First-principles data

L21 Co2TiGa / a learned potential, quasi-harmonic to first order, at constant pressure, on a structure that the potential relaxed and DFT didn't / heat capacity at constant pressure at 300 K by a learned potential: 92.4 J/(mol K)
antifluorite Li2Se (Fm-3m) / PET-OMAD-S (machine-learned potential) / mean linear thermal expansion coefficient at 300 K: 25.70 10⁻⁶/K / mean Grüneisen parameter at 300 K: 1.269 / heat capacity at constant pressure at 300 K: 67.41 J/(mol K) / entropy at 298.15 K: 76.86 J/(mol K); vs observed: heat capacity = 71.47 J/(mol K) (298.15 K), standard entropy = 71.2 J/(mol K) (298 K)
SmBN2 (R-3m) / PBEsol, harmonic, at constant volume / harmonic heat capacity at 298 K by PBEsol: 69.6 J/(mol K)
KI (Fm-3m) / PBE / mean linear thermal expansion coefficient at 300 K: 45.67 10⁻⁶/K / mean Grüneisen parameter at 300 K: 1.648 / heat capacity at constant pressure at 300 K: 52.72 J/(mol K) / entropy at 298.15 K: 109.98 J/(mol K); vs observed: linear thermal expansion coefficient = 40.5 10⁻⁶/K (rocksalt, 293 K), Grüneisen parameter = 1.63 (298.15 K, thermodynamic), heat capacity = 52.93 J/(mol K) (298 K), standard entropy = 106.32 J/(mol K) (298.15 K)
YbMgGe (Pnma) / r²SCAN, harmonic / vibrational entropy at 298 K by r2SCAN: 111.9 J/(mol K) / lowest phonon among the waves that double the cell (negative if imaginary) by r2SCAN: 46 cm⁻¹ / highest phonon at Γ without the LO shift by r2SCAN: 265 cm⁻¹ / mean phonon frequency by r2SCAN: 147 cm⁻¹ / zero-point energy by r2SCAN: 27.3 meV per atom / most imaginary phonon (negative, or 0 if there is none) by r2SCAN: 0 cm⁻¹
RbCdP (P6_3/mmc), element: Rb / PBEsol, harmonic, at constant volume / harmonic heat capacity at 298 K by PBEsol: 71.4 J/(mol K)
YZrSb (I4/mmm) / PET-OMat, quasi-harmonic to first order, at constant pressure (on a structure that the potential relaxed and DFT didn't) / heat capacity at constant pressure at 300 K by a learned potential: 73.2 J/(mol K)
CsCl-type ScPt / PBEsol with the coupling to phonons / Sommerfeld coefficient γ: 5.40 mJ/(mol K²); vs observed: Sommerfeld coefficient = 2.64 mJ/(mol K²) (CsCl type)